HSE06 predicts that rhombohedral Bi2CdZnO6 (R3) has a calculated band gap of 1.58 eV. HSE06 gives hexagonal Hg3AsSe4Br (P63mc) a calculated band gap of 1.94 eV. Experiment gives it an optical gap of 2.1 eV (taken as an indirect gap, at an unstated temperature, from a Tauc plot of absorption, on a single crystal). PBE gives triclinic Sn2Si4CGe5 (P1) (remark: doubtful: it relaxed to a cell whose proportions differ from the given one's by over 8%) a calculated band gap of 0.00 eV. HSE06 predicts that monoclinic RhSbAs (P21/c) has a calculated band gap of 0.59 eV. Measurements on RhSbAs (P21/c) find a band gap of 0.4 eV (ceramic, 300 to 500 K, approximate thermal gap, sintered sample, resistivity vs temperature). LDA gives silver subfluoride (Ag2F) (P-3m1) a calculated band gap of 0.00 eV. In the lab, it shows a band gap of 0 eV (a metal, no gap). r²SCANh gives rhombohedral MgCd2WO6 (R3) a calculated band gap of 4.14 eV. r²SCAN+rVV10 predicts that orthorhombic Cs2GeO3 (Cmcm) has a calculated band gap of 3.63 eV. r²SCAN gives monoclinic Mg5Zn2O7 (C2/m) a calculated band gap of 3.74 eV. DD-r²SCANH with spin-orbit coupling predicts that MgCd(SCN)4 (P21) has a calculated band gap of 7.50 eV. PBE predicts that fluorite CdF2 (Fm-3m) (on the lattice of HgF2) has a calculated band gap of 2.78 eV. Experimentally, unstrained CdF2 (Fm-3m) has a band gap of 8.0 eV (approximate value). r²SCAN predicts that GdMgAg2 (Fm-3m) has a calculated band gap of 0.00 eV. WC gives cubic Na4ClF3 (Pm-3m) a calculated band gap of 5.60 eV. PBE predicts that monoclinic Ir2Ni2SiGe3 (Pm) (+3% biaxial strain in the (001) plane) has a calculated band gap of 0.00 eV. G0W0 with spin-orbit coupling predicts that Tl3PO4 (P-3) has a calculated band gap of 4.05 eV. HSE06 predicts that rhombohedral Li5AgAs2 (R-3m) has a calculated band gap of 0.67 eV. HSE06 with spin-orbit coupling gives rock-salt CdS (Fm-3m) a calculated band gap of 1.23 eV. When CdS (greenockite, P63mc) is measured, the band gap is 2.4 eV.